Calculated properties

With r²SCAN+U, we obtain for rhombohedral perovskite lanthanum chromite (10-11) (a half layer of LaO termination above O) an outer atoms move out from slab middle (O) of -0.23 Å and an outer atoms move out from slab middle (La) of -0.02 Å.

With r²SCAN, we obtain for Rh3BiTe (space group No. 26) a theoretical band gap of 0.00 eV.

Calculations on alpha-PbO2-type tin dioxide (110) with r²SCAN yield a surface energy of 1.50 J/m2.

Calculations on a dilute La impurity in Ti5Ge3 (space group No. 193) with r²SCAN (remark: it replaces Ti; with a chemical potential of -0.82 eV for the replaced atom) yield a heat of solution from its element of 1.08 eV.

Calculations on SFMO (space group No. 14) with r²SCAN+U shifted to the HSE06 gap yield a refractive index at long wavelengths of 2.73, an electronic permittivity of 7.48, a refractive index at 589 nm of 1.79, a birefringence at long wavelengths of 0.380, a birefringence at 589 nm of 0.625 and an onset of direct absorption at 1 per μm of 1.11 eV.

Calculations on SnSi2 (space group No. 74) (-2.25% equibiaxial strain in (001), other strain components zero) with MS-B86bl yield a density of states within about 0.2 eV of the Fermi level of 0.124 states/eV per atom.

With r²SCAN, we obtain for Cu6Zn5Ge (space group No. 10) an elastic constant (C11) of 165 GPa, an elastic constant (C12) of 139 GPa, an elastic constant (C13) of 78.3 GPa, an elastic constant (C22) of 152 GPa, an elastic constant (C23) of 95.5 GPa and an elastic constant (C33) of 223 GPa.

With HSE, we obtain for Pb4SSe2Te (space group No. 10) a theoretical smallest direct gap of 0.625 eV.

Calculations on Pd5AgSe (space group P4/mmm) with r²SCAN+rVV10 yield a formation energy of -0.15 eV/atom.

Calculations on K5AuO2Se (space group No. 123) with r²SCAN+rVV10 yield a bulk over shear modulus of 2.17, a longitudinal sound speed of 3.72 km/s, a transverse sound speed of 1.99 km/s, a mean sound speed of 2.22 km/s, a Debye temperature of 218 K and a minimum lattice thermal conductivity of 0.47 W/(m K).

With r²SCAN+rVV10, we obtain for Ba2AuGaN (space group P21/m) a states at the Fermi level of 0.40 per eV per atom.

With an optimally tuned hybrid (PBE-based, with a spin-orbit correction), we obtain for CdZnSeS (space group R3m) a theoretical excess of the least direct gap over the band gap, by the optimally tuned hybrid of 0.00 eV.

With r²SCAN+rVV10, we obtain for CaYAuTe3 (space group Cmcm) a nearest neighbours (Au–Te) of 2.74 Å, a nearest neighbours (Y–Te) of 3.08 Å and a nearest neighbours (Ca–Te) of 3.24 Å.

With HSE06 with spin-orbit coupling where it matters, averaged at 300 K, over all directions, we obtain for ZnAlAsSe (space group No. 31) a mean hole mass in HSE06 of 0.48 mₑ.

With HSE, we obtain for SbAl2B2As5 (space group No. 160) a theoretical band gap of 0.00 eV.

With r²SCAN+rVV10 with HSE06 band edges, we obtain for the Fd-3m Ge(100)/Fm-3m PbTe(100) heterointerface a valence offset (film less substrate) of 0.802 eV and a conduction offset (film less substrate) of 1.09 eV. In experiments on the interface of Ge with PbTe, the valence band offset is 0.35 eV (in size, (110) face, amorphous Ge overlayer, staggered gaps, photoemission).

With HSE, we obtain for N on Se's site in Rb2Sb2Se3S (space group P1) (site 1a at 0.8 0.63 0.46) (remark: further charges may be stable) a transition level above valence band (0/-1) of 0.71 eV and a transition level below conduction band (0/-1) of 1.43 eV.

Calculations on Y2MnAgC (space group No. 123) with r²SCAN (remark: metallic, and in good metals electrons carry most of the heat) yield a bulk over shear modulus of 1.58, a longitudinal sound speed of 5.31 km/s, a transverse sound speed of 3.11 km/s, a mean sound speed of 3.45 km/s, a Debye temperature of 382 K and a minimum lattice thermal conductivity of 0.89 W/(m K).

With rev-vdW-DF2, we obtain for SbAl3As4 (space group No. 156) a density of states within about 0.2 eV of the Fermi level of 0.249 states/eV per atom.

With r²SCAN+rVV10, we obtain for Rb2PdI3F (space group No. 38) an energy above hull of 50 meV/atom, a cohesive energy of 3.01 eV/atom, a density of 4.66 g/cm³ and a formation energy with spin-orbit coupling of -1.379 eV/atom.

Calculations on Sr2Mg2P3 (space group No. 12) with r²SCAN with spin–orbit coupling (remark: The undoped crystal's own electrons and holes change the coefficient by 10 μV/K or more up to 10¹⁹ per cm³ at 900 K, and the second set's often at heavier doping and lower temperature too. Those values hang on the gap, and on giving electrons and holes the same relaxation time. r2SCAN usually makes a gap too narrow. HSE06 gives these bands a gap of 1.10 eV) yield a undoped Seebeck coefficient (600 K) of -38 μV/K.

Calculations on gallium nitride (space group No. 160) with CAM-B3LYP yield a theoretical band gap of 6.15 eV. Measurements on GaN (wurtzite, P63mc) find a band gap of 3.4 eV (optical).

Calculations on monolayer SnSe2 stacked on monolayer ZnPS3 with r²SCAN+rVV10 with HSE06 band edges (remark: this method failed a lab check: barrier for holes) yield a hole barrier from the lower sheet into the upper of -0.222 eV.

With r²SCAN, we obtain for VMo5 (space group No. 65) a field gradient Vzz (V) of -0.19 ×10²¹ V/m², a field gradient's asymmetry (V) of 0.19, a quadrupole coupling size (V) of 0.239 MHz and a highest NQR line (V) of 0.051 MHz.

With r²SCAN, we obtain for Y2Ni2Al (space group No. 65) a volume of 19.2 Å³/atom.

With r²SCAN, we obtain for NbNi6Ga (space group No. 187) an interband ε2 (0.5 eV) of 58, an interband ε2 (0.75 eV) of 67, an interband ε2 (1 eV) of 65, an interband ε2 (1.25 eV) of 42, an interband ε2 (1.5 eV) of 39 and an interband ε2 (2 eV) of 34.

Calculations on MgV2O2(PO4)2 (space group No. 1) with r²SCAN+U yield an effective density of valence states at 300 K of 4.9e+20 per cm³, a distance to the next valence band of its spin of 0.11 eV and a distance to the valence top of the other spin of 1.33 eV.

With HSE, we obtain for ZnCoF5 (space group No. 14) a sizes of the largest moments within atomic spheres (Co) of 3.17 μB and a sizes of the largest moments within atomic spheres (F) of 0.14 μB.

With r²SCAN, we obtain for ZrNbNiP (space group P21/m) a field gradient Vzz (Zr) of 2.49 ×10²¹ V/m², a field gradient's asymmetry (Zr) of 0.83, a quadrupole coupling size (Zr) of 10.6 MHz, a highest NQR line (Zr) of 2.88 MHz, a field gradient Vzz (Nb) of -3.35 ×10²¹ V/m² and a field gradient's asymmetry (Nb) of 0.00.

With r²SCAN, we obtain for Pd6Si5 (space group P21/m) an electrons per atom (filled shells, Pd 4d) of 9.2, a band centre from the Fermi level (filled shells, Pd 4d) of -4.32 eV, an electrons per atom (filled shells, Si 3p) of 2.7 and a band centre from the Fermi level (filled shells, Si 3p) of -4.28 eV.

With LDA, we obtain for SrPdO3 (space group No. 182) a hole mass (harmonic mean over directions) of 2.338 m_e.

With r²SCAN+rVV10, we obtain for Hg4AsI5 (space group No. 64) a field gradient Vzz (As) of -0.43 ×10²¹ V/m², a field gradient's asymmetry (As) of 0.12, a quadrupole coupling size (As) of 3.20 MHz and a highest NQR line (As) of 1.60 MHz.